Calculated properties

crystal & space group & case & experiment & functional & remark & result \\
\hline
Ag$_{3}$GaAl$_{5}$ intermetallic & #156 & spin-orbit: if heavy & - & linear response in r2SCAN & - & electron-phonon coupling constant 0.49 \\
ordered Mg$_{0.2}$Hg$_{0.4}$Cd$_{0.4}$Se & #119 & selenium vacancy (VSe), multiplicity 2, Wyckoff letter c, fractional position 0, 0.5, 0.25 & - & HSE06 & further charges may be stable & transition level (2+/0) above E$_{v}$ 0.88 eV; transition level (2+/0) below E$_{c}$ 0.09 eV \\
cobalt vanadium silicide (Co$_{2}$VSi) & #225 & (111) slab, terminated by a half layer of Si over Co & - & r2SCAN & - & local magnetic moment of the topmost V atoms 0.39 Bohr magnetons \\
LiRhBi$_{2}$ intermetallic & #164 & - & - & r2SCAN & - & elastic shear modulus 18 GPa; elastic modulus 48 GPa \\
CaPtO3 & Cmcm & at 300 K & - & r2SCAN & - & median phonon group velocity (heat-carrying modes, κ$_{max}$ direction) 2.7 km/s; τ$_{median}$ of heat carriers along the axis of largest κ 13 ps \\
LaY7O12 & C2/c & interstitial Y, in the growth that favours it most & - & r2SCAN with HSE06 band edges & further charges may be stable & defect formation energy ΔH$_{D}$,q (q = -3, E$_{F}$ = E$_{V}$) 20.26 eV \\
rutile-type IrO$_{2}$ & - & +1.5% axial strain in the [001] direction & - & optB88-vdW & - & electronic DOS in a window of about ±0.2 eV centered on the Fermi energy 0.518 states/eV per atom; E$_{strain}$ 3.628 meV atom⁻¹; stress along the uniaxial loading direction (positive for tension) 7.296 GPa \\
barium yttrium indium oxide (Ba$_{2}$YInO$_{5}$) & #36 & at a temperature of 600 K & - & r2SCAN & - & median speed of the phonons responsible for heat conduction along the hardest heat-flow direction 1.7 km/s; τ$_{median}$ of heat carriers along the axis of smallest κ 4.3 ps \\
HfTiZnIn intermetallic & #99 & - & - & r2SCAN & - & electronic DOS in a window of about ±0.2 eV centered on the Fermi energy 0.945 states/eV per atom; Fermi-surface average of v$_{F}$ 2.648 10⁵ m/s \\
E-phase TiNiSi & - & +1% axial strain in the [100] direction & unstrained TiNiSi (Pnma): volume = 13.19 Å³/atom (diffraction) & PBEsol & - & atomic volume 12.9 Å^3/atom \\
Cu3Ag & P4/mmm & - & - & r2SCAN & - & mean Cu Bader volume 12.0 Å3; mean Ag Bader volume 15.9 Å3 \\
Fe2HfGe & Fm-3m & - & - & r2SCAN+rVV10, without spin-orbit coupling, averaged at 300 K, over all directions & - & average hole effective mass 0.44 m_e \\
Hf$_{2}$CrCo$_{3}$ intermetallic & #166 & - & - & r2SCAN with spin–orbit coupling & - & orbital moment μ$_{L}$ of Cr for spins parallel to the c axis -0.061 Bohr magnetons; orbital moment μ$_{L}$ of Co for spins parallel to the c axis 0.094 Bohr magnetons; chromium orbital moment m$_{orb}$ for S ∥ a -0.021 Bohr magnetons; cobalt orbital moment m$_{orb}$ for S ∥ a 0.092 Bohr magnetons \\
BaS3 & P-421m & electrons & - & HSE06 with spin–orbit coupling & - & thermopower at 900 K for a doping level of 1e+18 cm⁻³ -661 uV/K; thermopower at 900 K for a doping level of 1e+19 cm⁻³ -463 uV/K; thermopower at 900 K for a doping level of 1e+20 cm⁻³ -271 uV/K; thermopower at 900 K for a doping level of 1e+21 cm⁻³ -117 uV/K \\
strontium yttrium oxide (SrY$_{2}$O$_{4}$) & #62 & - & - & r2SCAN & - & bulk modulus B 121 GPa \\
potassium copper scandium selenide (KCu$_{2}$Sc$_{3}$Se$_{6}$) & #12 & - & - & r2SCAN with spin–orbit coupling & - & spin splitting ΔE$_{VB}$ 0.00 meV; valence-band linear Rashba/Dresselhaus spin-splitting coefficient 0.00 eV Å; conduction-band spin splitting 0.00 meV; conduction band spin splitting parameter α$_{c}$ 0.00 eV Å \\
HfPb/amorphous Al$_{2}$O$_{3}$ interface & - & - & - & r2SCAN & a learned potential made the glass & work function Φ of the detached electrode 4.02 eV; work of separation W$_{sep}$ without relaxation 0.666 J/m^2 \\
CuSCN & #61 & with r2SCAN cell and atomic positions & CuSCN (phase not stated): band gap = 3.4 eV (p-type) & HISS & - & calculated band gap E$_{g}$ 4.19 eV \\
ordered Ga$_{1.5}$Al$_{0.5}$O$_{3}$ & #148 & aluminum interstitial ($\mathrm{Al_{i}}$), at the defect's most favorable μ limit & - & r2SCAN with HSE06 band edges & further charges may be stable & defect formation energy ΔH$_{D}$,q (q = +3, E$_{F}$ = E$_{V}$) -7.52 eV \\
ScAu4Al & F-43m & - & - & PBEsol & - & calculated band gap E$_{g}$ 0.00 eV \\
calcium bismuth neptunium oxide (CaBi$_{2}$NpO$_{8}$) & #65 & - & - & HSE06 & - & calculated band gap E$_{g}$ 0.00 eV \\
potassium beryllium vanadium selenide (KBeVSe$_{3}$) & #63 & - & - & r2SCAN & - & spacing between the uppermost valence band and the next one of like spin 0.09 eV \\
barium dysprosium palladium oxide (BaDy$_{2}$PdO$_{5}$) & #127 & at a temperature of 600 K & - & r2SCAN & - & median mean free path (MFP) of heat-conducting phonons 4.2 nm; median velocity of the phonons responsible for heat conduction 2.5 km/s; thermal-conductivity-weighted median phonon lifetime 2.0 ps \\
NaCaTi3NbV2Co6Sb8 & Pm & - & - & HSE06 & - & calculated smallest direct gap 0.36 eV \\
Ti3V2Zn & P4/mmm & - & - & r2SCAN & - & L* value 75; a* value 2; CIE b* -1; colour coordinate C* (CIELAB) 3 \\
Ho$_{2}$SbO$_{2}$ & #139 & - & - & r2SCAN & - & absolute value of the nuclear quadrupole coupling constant of oxygen 0.754 MHz; maximum oxygen nuclear quadrupole resonance (NQR) frequency 0.226 MHz \\
I-42d CdSnAs2(110) on P-4m2 AlInAs2(112) [zincblende (110)], fit 2 & - & - & - & r2SCAN+rVV10 with dielectric-dependent hybrid r2SCAN band edges & not checked against measurements & band offset VBM(CdSnAs$_{2}$) − VBM(AlInAs$_{2}$) 0.32 eV; band offset CBM(CdSnAs$_{2}$) − CBM(AlInAs$_{2}$) -1.09 eV \\
delafossite LaCuO$_{2}$ & - & +1.5% biaxial strain parallel to (11-20) & - & HSE06 & - & electron effective mass m* 0.72 m_e \\
CuSbF$_{7}$ & #74 & - & - & HSE06 & - & largest absolute integrated magnetization in any Cu atomic sphere 0.82 Bohr magnetons \\
ordered CoAlSi$_{0.5}$Ge$_{0.5}$ & #129 & periodic 2/2 multilayer & - & PBEsol & - & electronic DOS in a window of about ±0.4 eV centered on the Fermi energy 0.527 states/eV per atom \\
lead mercury sulfide (PbHg$_{3}$S$_{4}$) & #121 & - & - & MACE-MPA-0 (machine-learned potential) & - & bulk modulus B 39 GPa \\
Sr$_{4}$CoSbO$_{8}$ & #65 & at a temperature of 300 K & - & r2SCAN+U & - & cubic anharmonic force as a percentage of the harmonic force at classical thermal displacements 15; 100 × τ$_{4ph}$⁻¹/τ$_{total}$⁻¹ for heat-carrying modes 26; percentage contribution of tunneling to thermal conductivity 26 \\